Calculated properties

Formula & Symmetry & Case & Theory & Remark & Result & observed \\
\hline
Ca(HF2)2 & Fddd & hole transport & r2SCAN with spin–orbit coupling & The holes are so heavy that they may hop rather than move in bands, which the calculation assumes & thermoelectric power (TEP) at 300 K with doping of 1e+18 per cubic centimetre 733 μV/K; thermoelectric power (TEP) at 300 K with doping of 1e+19 per cubic centimetre 535 μV/K; thermoelectric power (TEP) at 300 K with doping of 1e+20 per cubic centimetre 340 μV/K; thermoelectric power (TEP) at 300 K with doping of 1e+21 per cubic centimetre 171 μV/K & - \\
KScO2 & R-3m & - & r2SCAN & - & mean Bader atomic volume of potassium 16.8 Å^3; mean Bader atomic volume of scandium 8.6 Å^3; mean Bader atomic volume of oxygen 14.6 Å^3 & - \\
Be2Zn2Te3Se & Pm & - & r2SCAN+D3(BJ)-ATM & - & mean high-frequency relative permittivity 6.999; n_avg (long-wavelength limit, mean over directions) 2.646 & - \\
ScCo(110) surface & Pm-3m & - & r2SCAN & on (110), with the saddle 0.78 eV below the gas & E_a(H2O(g) dissociative adsorption, r2SCAN) 0.00 eV & - \\
SrLaAsSe & R3m & - & r2SCAN+rVV10 & - & rigidity modulus 35.6 GPa; elastic modulus 87.9 GPa; Poisson's ratio 0.24; density ρ 5.23 g/cc; bulk modulus B 55.5 GPa; universal anisotropy 0.55 & - \\
413 MAX phase AlTi4N3(0001) on tetragonal ThOTe(001), lattice match 2 & - & - & r2SCAN+rVV10 with HSE06 band edges & this method failed a lab check: a barrier's change between two metals on one substrate & Φ_Bn -0.247 eV; Φ_Bp 0.789 eV & - \\
(N2H5)4(P4O12) & P-1 & - & r2SCAN+rVV10 & - & shortest N–H bond length 1.02 Å; shortest P–O bond length 1.48 Å & - \\
C6H4Ag2AsNO6 & P2_1 & - & r2SCAN+rVV10 & - & formation energy per atom -0.3 eV per atom & - \\
Ba2CuMn2F14 & C2/c & - & r2SCAN+U shifted to the HSE06 gap & - & threshold energy for direct absorption of 1 per micrometer 3.94 eV; theoretical offset of the absorption onset above the band gap 0.11 eV; threshold energy for direct absorption of 10 per micrometer 4.14 eV; direct optical absorption coefficient α at λ = 589 nm 0.00 per μm; ideal solar cell efficiency for a 0.5 μm thick absorber with direct absorption only 0.1 % & - \\
Co4Pt5Cu & P4/mmm & - & EAM (force field) & - & elastic modulus C44 94.26 GPa; Poisson's ratio (Voigt–Reuss–Hill average) 0.371; longitudinal sound speed in the polycrystalline material 4.356 km s⁻¹; transverse wave speed c_T in a polycrystalline solid 1.970 km s⁻¹; elastic Debye temperature θ_D 282.3 K & - \\
MnRh5Zn6 & Immm & - & r2SCAN & - & d ln μ/d ln V of the magnetic moment μ 0.42; bulk modulus B 174 GPa & - \\
wurtzite MgO & P63mc & - & r2SCAN & - & maximum phonon wavenumber 732 cm-1; frequency of the highest longitudinal optical (LO) mode at the Γ point 732 cm-1; average phonon frequency 407 cm-1; Θ_D from the first moment of the phonon DOS 781 K; width of the largest phonon bandgap 0 cm-1; ZPVE 75.7 meV/atom & MgO (Fm-3m): zone-centre LO phonon 21.52 THz, Debye temperature 941 K \\
BaZnAs2 & Cmcm & - & r2SCAN+rVV10 & - & Fermi-level DOS projected onto Ba 5d orbitals (per eV per Ba atom) 0.099; Fermi-level DOS projected onto Zn 3d orbitals (per eV per Zn atom) 0.011; Fermi-level DOS projected onto As 4s orbitals (per eV per As atom) 0.026; Fermi-level DOS projected onto As 4p orbitals (per eV per As atom) 0.34 & - \\
Mg2Ir2Zn & P4/mbm & - & r2SCAN & - & Fermi-level DOS projected onto Ir 5d orbitals (per eV per Ir atom) 0.94; Fermi-level DOS projected onto Zn 3d orbitals (per eV per Zn atom) 0.054 & - \\
Pt8GeSi2 & C2/m & - & r2SCAN & - & rigidity modulus 55.6 GPa; elastic modulus 153 GPa; Poisson's ratio 0.38; density ρ 15.7 g/cc; bulk modulus B 208 GPa; universal anisotropy 2.2 & - \\
Fm-3m Rh(110) on F-43m InSb(110) & - & - & r2SCAN+rVV10 with HSE06 band edges & this method failed a lab check: a barrier's change between two metals on one substrate & Φ_Bn -0.14 eV; Φ_Bp 0.23 eV & - \\
Na2PbBr4 & Cmmm & - & r2SCAN & - & lowest zone-center optical phonon frequency (negative if imaginary) 38.40 cm-1; mean high-frequency relative permittivity 3.347; n_avg (long-wavelength limit, mean over directions) 1.829 & - \\
P63/mmc V2GaC(0001) on Fm-3m Au(111) & - & - & r2SCAN+rVV10 & - & interfacial work of separation 4.44 J/m²; shortest interatomic distance across the interface 2.75 Å; contact potential difference Φ(film) − Φ(substrate) -0.39 eV & - \\
LaPt2B(10-10) surface & P6_222 & terminated by a half layer of Pt over Pt & r2SCAN & - & workfunction 3.9 eV & - \\
ordered VI1.5Br1.5 & Pm & - & r2SCAN+U+rVV10 shifted to the HSE06 gap & - & n_∞ 2.26; electronic dielectric constant 5.10; n(589 nm) 2.73; Δn(λ → ∞) 0.205; birefringence at 589 nm 0.335; threshold energy for direct absorption of 1 per micrometer 1.98 eV & - \\
cubic SiC2N4(100) deposited on tetragonal BaHI(001) & - & - & r2SCAN+rVV10 & - & interfacial work of separation 0.53 J/m²; shortest interatomic distance across the interface 2.64 Å; dipole-induced potential shift at the interface 1.59 eV & - \\
SrMgB2O5 & P21 & - & a hybrid's calculation of manganese's light (HSE06 ΔSCF on r2SCAN+U's structure, scaled to measurement) & - & luminescence energy of divalent manganese 1.89 eV & - \\
CaGa4O7 & C2/c & at 300 K & r2SCAN & - & frequency at which the normalised accumulated lattice thermal conductivity for 100 nm crystallites reaches 50% 82 cm-1; frequency at which the normalised accumulated lattice thermal conductivity for 100 nm crystallites reaches 90% 222 cm-1 & - \\
LiBiB2O5 & C2/c & - & r2SCAN & - & electric field gradient V_zz at Li 0.24 ×10²¹ V/m²; asymmetry parameter of the electric field gradient at Li 0.10; Li quadrupolar coupling constant C_Q (absolute value) 0.228 MHz; highest ν_NQR(Li) 0.114 MHz; electric field gradient V_zz at Bi -36.4 ×10²¹ V/m²; asymmetry parameter of the electric field gradient at Bi 0.56 & - \\